First-principles data

With DFT-r2SCAN, we obtain for trigonal BaMn<sub>2</sub>As<sub>2</sub> (P-3m1) a formation enthalpy of -0.91 eV atom⁻¹.
With DFT-PBEsol, we obtain for tetragonal TaZr<sub>2</sub>C<sub>3</sub> (P4/nmm) a formation enthalpy of -0.85 eV atom⁻¹.
Calculations on rhombohedral ordered In<sub>0.6</sub>Ga<sub>0.4</sub>As<sub>0.4</sub>Sb<sub>0.6</sub> (R3m) with r2SCAN+SOC yield a formation enthalpy of -0.28 eV atom⁻¹.
With r2SCAN+rVV10, we obtain for rock-salt ScN (Fm-3m) (spin-paired calculation) a formation enthalpy of -2.26 eV atom⁻¹. In experiments on ScN (Fm-3m), the formation enthalpy is -284.5 kJ/mol (single crystal, 298 K).
Calculations on orthorhombic ErPtSi (Pnma) with DFT-r2SCAN yield a formation enthalpy of -1.31 eV atom⁻¹.
Calculations on tetragonal LaZnGa<sub>3</sub> (I-4m2) with DFT-r2SCAN yield a formation enthalpy of -0.59 eV atom⁻¹.
With r2SCAN+rVV10, we obtain for C15 ZrFe<sub>2</sub> (Fd-3m) a formation enthalpy of -0.20 eV atom⁻¹. Measurements on it find a formation enthalpy of -75 kJ/mol.
Calculations on trigonal NaDy(SO<sub>4</sub>)<sub>2</sub>·H<sub>2</sub>O (P3<sub>1</sub>21) with DFT-r2SCAN yield a formation enthalpy of -2.02 eV atom⁻¹.
With r2SCAN+U, we obtain for trigonal RbMgUBr<sub>6</sub> (P-31c) a formation enthalpy of -1.81 eV atom⁻¹.
With r2SCAN+rVV10, we obtain for rhombohedral Cs<sub>6</sub>SrBr<sub>8</sub> (R-3) a formation enthalpy of -2.10 eV atom⁻¹.
Calculations on orthorhombic Pd<sub>14</sub>PtAg (Amm2) with DFT-r2SCAN yield a formation enthalpy of 0.01 eV atom⁻¹.
With DFT-r2SCAN, we obtain for rhombohedral Hg<sub>3</sub>Be<sub>2</sub>Se<sub>4</sub>Te (R3m) a formation enthalpy of -0.32 eV atom⁻¹.
Calculations on trigonal CoAlCrBSe<sub>6</sub> (P3) with r2SCAN+rVV10 yield a formation enthalpy of -0.56 eV atom⁻¹.
With RPA@r2SCAN, we obtain for MgCdO2 (R3m) a formation enthalpy of -2.01 eV atom⁻¹.
With optPBE-vdW, we obtain for orthorhombic VNO<sub>2</sub>F<sub>6</sub> (Cmmm) a formation enthalpy of -1.97 eV atom⁻¹.
Calculations on monoclinic PbSbO<sub>2</sub>Br (P2<sub>1</sub>/m) with DFT-PBEsol yield a formation enthalpy of -1.26 eV atom⁻¹.
With vdW-DF-cx, we obtain for cubic TiMo<sub>2</sub>Pt (F-43m) (remark: doubtful: it includes the strain energy of another functional's geometry) a formation enthalpy of -0.24 eV atom⁻¹.
Calculations on monoclinic K<sub>2</sub>ScNpS<sub>4</sub> (P2/m) with r2SCAN+rVV10 yield a formation enthalpy of -1.98 eV atom⁻¹.
Calculations on monoclinic Ti<sub>4</sub>TaFe (C2/m) with DFT-r2SCAN yield a formation enthalpy of -0.01 eV atom⁻¹.
Calculations on CuZn2Al (Pmmn) with DFT-PBEsol yield a formation enthalpy of -0.07 eV atom⁻¹.
Calculations on tetragonal Co<sub>3</sub>Ni (P4/mmm) with DFT-HSE06 (remark: doubtful: it includes the strain energy of another functional's geometry) yield a formation enthalpy of -0.10 eV atom⁻¹.
Calculations on tetragonal Sc<sub>4</sub>TiN<sub>5</sub> (I4/mmm) with DFT-r2SCAN yield a formation enthalpy of -2.12 eV atom⁻¹.
With r2SCAN+rVV10, we obtain for tetragonal CdAlGeAs<sub>3</sub> (I-42d) a formation enthalpy of -0.27 eV atom⁻¹.
With DFT-HSE06, we obtain for trigonal ordered Ta<sub>0.5</sub>Nb<sub>1.5</sub>CAs (P3m1) a formation enthalpy of -0.80 eV atom⁻¹.
With r2SCAN+rVV10, we obtain for triclinic C<sub>22</sub>H<sub>24</sub>O<sub>16</sub>Sm<sub>2</sub> (P-1) a formation enthalpy of -0.84 eV atom⁻¹.
With r2SCAN+rVV10, we obtain for orthorhombic SnH<sub>3</sub>SBr<sub>3</sub> (Pmc2<sub>1</sub>) a formation enthalpy of -0.45 eV atom⁻¹.
Calculations on trigonal K<sub>2</sub>PdAs<sub>2</sub>Se<sub>6</sub> (P-3) with r2SCAN+rVV10 yield a formation enthalpy of -0.58 eV atom⁻¹.
Calculations on tetragonal FrKS (P4/nmm) with r2SCAN+rVV10 yield a formation enthalpy of -1.25 eV atom⁻¹.
With r2SCAN-L, we obtain for orthorhombic HfPd (Cmcm) (remark: doubtful: it includes the strain energy of another functional's geometry) a formation enthalpy of -0.62 eV atom⁻¹. Experimentally, it has a formation enthalpy of -134.8 kJ/mol (high-temperature mixing calorimetry at 1400 K).
Calculations on tetragonal YSi<sub>5</sub> (P-4m2) with DFT-r2SCAN yield a formation enthalpy of -0.09 eV atom⁻¹.
With revTPSS, we obtain for SrLaPt2Zn2 (P-3m1) a formation enthalpy of -0.67 eV atom⁻¹.
Calculations on cubic Ba<sub>3</sub>Ta<sub>4</sub>O<sub>12</sub> (Im-3m) with DFT-PBEsol yield a formation enthalpy of -3.04 eV atom⁻¹.